Simulation summary

bcc copper; DFT (r2SCAN); formation energy: 0.04 eV/atom
Be2TeSe [I-42d, #122]; hybrid DFT (HSE06); formation energy: -0.69 eV/atom
Heusler TaRu2Al [Fm-3m]; RPA@PBEsol (remark: doubtful: it includes the strain energy of another functional's geometry); formation energy: -0.76 eV/atom
Ba5Mg4Ag [P4/mmm, #123]; DFT (r2SCAN); formation energy: -0.08 eV/atom
Na4CaP6O18 [C2/c, #15]; DFT (r2SCAN); formation energy: -2.51 eV/atom
KCu2S3 [Cmcm, #63]; r²SCAN+rVV10; formation energy: -0.56 eV/atom
BaLaNbO5 [P1, #1]; DFT (r2SCAN); formation energy: -3.30 eV/atom
MgRhP [Pnma, #62]; DFT (r2SCAN); formation energy: -0.80 eV/atom
SrCu3Ga2 [Cmcm, #63]; DFT (r2SCAN); formation energy: -0.26 eV/atom
calcium selenate [Cmce, #64]; DFT (r2SCAN); formation energy: -1.81 eV/atom [observed: CaSeO4 (phase not stated): formation enthalpy -1112.1 kJ/mol (powder, 298 K, solution calorimetry)]
PuBr2F4 [P-1]; r²SCAN+rVV10; formation energy: -2.71 eV/atom
PtAuSb2 [P-3m1, #164]; hybrid DFT (HSE06); formation energy: -0.32 eV/atom
SiBi [P63/mmc, #194]; DFT (r2SCAN); formation energy: 0.23 eV/atom
YCu3P2 [P-3m1, #164]; DFT (r2SCAN); formation energy: -0.65 eV/atom
ferroelectric tin hexathiohypodiphosphate; BEEF-vdW; formation energy: -0.39 eV/atom
NbCuCo [P63/mmc, #194]; SevenNet-l3i5 (machine-learned potential) (remark: doubtful: it relaxed to a cell whose proportions differ from the given one's by over 8%); formation energy: -0.01 eV/atom
NaSrIrCl6 [P-31c]; r²SCAN+rVV10; formation energy: -1.72 eV/atom
Hg2BeTe3 [Cc]; DFT (r2SCAN); formation energy: -0.27 eV/atom
Li3Ce3PaSe8 [R-3m, #166]; r²SCAN+rVV10; formation energy: -1.83 eV/atom
ScTi2Pd3 [Cmmm, #65]; DFT (r2SCAN); formation energy: -0.61 eV/atom
SrTeF6 [P21/c, #14]; DFT (r2SCAN); formation energy: -3.01 eV/atom
Fr4KF5 [I4/m, #87]; DFT (r2SCAN); formation energy: -2.77 eV/atom
germanium monoarsenide [C2/m, #12]; r²SCANh; formation energy: -0.04 eV/atom
ZrTiPd2Si4 [P4mm, #99]; DFT (r2SCAN); formation energy: -0.58 eV/atom
Mn8Ge [I4/mmm, #139]; DFT (LDA) (remark: doubtful: it includes the strain energy of another functional's geometry); formation energy: -0.05 eV/atom
NbS2Cl2 [C2/m, #12]; BEEF-vdW; formation energy: -1.10 eV/atom
Y5ZnTe4 [I4/m, #87]; DFT (r2SCAN); formation energy: -1.34 eV/atom
Sn2GeSi [P-6m2, #187]; DFT (LDA); formation energy: 0.09 eV/atom
Hf3ZrAs4O2 [Amm2, #38]; DFT (r2SCAN); formation energy: -1.63 eV/atom
full-Heusler Co2MnGe; DFT-PBEsol; formation energy: -0.24 eV/atom [observed: formation enthalpy -127 kJ/mol (at 298 K, by direct synthesis calorimetry)]
cupric sulfide [C2/m, #12]; hybrid DFT (HSE06) (remark: doubtful: it includes the strain energy of another functional's geometry); formation energy: -0.09 eV/atom [observed: CuS (hexagonal, P63/mmc): formation enthalpy -53 kJ/mol, or -0.275 eV/atom]
Na2CaMoF8 [Pmmm, #47]; r²SCAN+U; formation energy: -3.23 eV/atom